Computed values

Bi<sub>2</sub>SI in R-3m by r2SCAN meta-GGA -> LSPR quality factor −ε′/ε″ (λ = 633 nm) 0.00, R at 633 nm 37 %, T<sub>vis</sub> (daylight, 10 nm thick film) 39 %, reflectance contrast between polarisations at 633 nm 7 points
TaSiCl<sub>8</sub> in C2/m by HSE06 hybrid DFT -> calculated E<sub>g</sub> (direct) 2.29 eV
thallium silver cadmium selenide (TlAgCdSe<sub>2</sub>) in P2/m by PBEsol, Reuss's bound at 300 K -> PBEsol Reuss bulk modulus K<sub>R</sub> at room temperature 35.3 GPa
Pb<sub>2</sub>CdO<sub>2</sub>Cl<sub>2</sub> in C2/m by r2SCAN+rVV10 -> electron density-of-states effective mass 0.87 mₑ, electron effective mass in the lightest direction 0.38 mₑ, heaviest principal electron mass 1.18 mₑ, splitting between the lowest and next conduction bands at the conduction band minimum 0.83 eV, DOS effective mass m<sub>d</sub>* for holes 1.54 mₑ, minimum eigenvalue of the hole effective-mass tensor 1.24 mₑ
bismuth nickel oxide (BiNi<sub>3</sub>O<sub>6</sub>) in Cmcm by r2SCAN+rVV10 -> ρ 6.74 g cm⁻³, atomisation energy per atom 4.53 eV atom⁻¹
BaMg<sub>2</sub>Se<sub>2</sub>S in Cmc2<sub>1</sub> by r2SCAN meta-GGA -> cell volume per atom 30 Å³/atom
silver gold germanide (Ag<sub>2</sub>AuGe) in F-43m, fixed Li<sub>2</sub>AuGe cell by r2SCAN meta-GGA -> ⟨d<sub>NN</sub>⟩ 2.672 angstrom, mean bond length between the Ag site and its 8 nearest neighbours 2.672 angstrom
cerium platinum silicide (Ce<sub>2</sub>PtSi<sub>3</sub>) in P6/mmm by the Hubbard-I limit (on PBEsol, with multiplets scaled to measurement) -> valency of the f-element ion within the Hubbard-I approximation 3, valence-band-to-f charge-transfer energy in the Hubbard-I approximation 4.0 eV
hafnium indium sulfide (Hf<sub>2</sub>InS) in P-6m2 by phonons alone in r2SCAN, at 300 K -> mean free path of conduction electrons at room temperature with the r2SCAN meta-GGA 7.1 nm
HfOS in P4/nmm by r2SCAN+rVV10 -> formation energy from the elements -2.8 eV atom⁻¹
intermetallic Ti<sub>2</sub>AlCu in P4mm by PET-OMat-S (machine-learned potential) -> B<sub>0</sub> 115 GPa
barium silver sulfide (BaAg<sub>2</sub>S<sub>2</sub>) in I4/mmm by DFT (PBEsol) -> formation energy from the elements -0.9 eV atom⁻¹
BaSrPt2P2 in P-3m1 by r2SCAN+rVV10 -> minimum plasma frequency over polarization directions 1.12 eV, solar absorptivity of a planar surface 47 %, LSPR quality factor −ε′/ε″ (λ = 633 nm) 0.62, R at 633 nm 57 %
zirconium scandium nickel silicide (ZrScNi<sub>4</sub>Si<sub>4</sub>) in Cmmm by DFT (PBEsol) -> polycrystalline longitudinal sound velocity 6.817 km/s, speed of sound (shear waves, polycrystal) 3.640 km/s, elastic Debye temperature θ<sub>D</sub> 508.7 K
Ni2SiO4 in Fd-3m by WC -> largest local spin magnetic moment μ<sub>spin</sub> 1.567 Bohr magnetons; vs lab value: Ni2SiO4 (Pnma): ordered moment 2.08 μB (for Ni, the larger of two sites' moments, at 2 K, by neutron diffraction, on a powder)
SrI<sub>2</sub> (strontium iodide) in Pnma by r2SCAN+rVV10 -> ρ 4.47 g cm⁻³, decomposition energy (negative if stable) -695 meV atom⁻¹, atomisation energy per atom 3.56 eV atom⁻¹; vs lab value: SrI2 (Pbca): density 4.55 g/cm³, cohesive energy 3.23 eV per atom (heats of formation)